First-principles data

Q: What does r2SCAN+rVV10 give for Bi2CaIn [P4/mmm]?
A: The bulk modulus is 46 GPa.

Task: estimate the HSE06+SOC result for hole carriers in double perovskite Ca3O6Te.
Answer: highest power factor over relaxation time (300 K) 19 ×10¹⁰ W/(m K² s), highest power factor over relaxation time (600 K) 22 ×10¹⁰ W/(m K² s) and highest power factor over relaxation time (900 K) 21 ×10¹⁰ W/(m K² s)

Q: What does r²SCAN give for Ba3Sn2 [P43212]?
A: The bulk modulus is 28 GPa.

Task: estimate the HSE result for the Sr 3d5/2 photoelectron line of NASICON-type O24P6SrZr4.
Answer: binding energy from the valence band top 130.40 eV

Task: estimate the r²SCAN result for Al8Au3Ca3 [C2/m].
Answer: formation energy -0.52 eV per atom

Q: What does Stillinger-Weber (force field) give for wurtzite ZnTe [P63mc] (-0.75% uniaxial strain along [11-20])?
A: The volume is 28.3 Å³ per atom.
Experimentally, unstrained ZnTe (P63mc) has a volume of 27.59 Å³/atom (diffraction).

Q: What does r²SCAN give for the (100) surface of ScFeC2 [P4/nmm] (6.6 Å film)?
A: The mean distance to the nearest neighbour is 1.754 Å, the distance between the film's outermost nuclei is 5.178 Å and the shortest distance between two atoms is 1.298 Å.

Task: estimate the HSE result for BaSrPdGa [R3m] (at 2 GPa).
Answer: lowest optical phonon at the zone centre (negative if imaginary) 54.73 cm⁻¹

Task: estimate the LDA result for a sulfur-on-selenium substitution (site 1 of 3) in Ge3La8Se5 [R-3m] (1-in-10 replacement).
Answer: density of states within about 0.4 eV of the Fermi level 0.304 states/eV per atom

Task: estimate the r2SCAN+U+rVV10 result for Br6Li2NaV [R3].
Answer: energy above hull 32 meV/atom and density 3.85 g/cm³

Task: estimate the r²SCAN result for Nb4GeB2P [P-6m2].
Answer: formation energy -0.76 eV per atom

Task: estimate the r2SCAN+rVV10 result for NbSe4W [P2/m] (with the lattice vectors of NbWS4) (remark: without LO-TO splitting).
Answer: highest zone-center phonon 327 cm⁻¹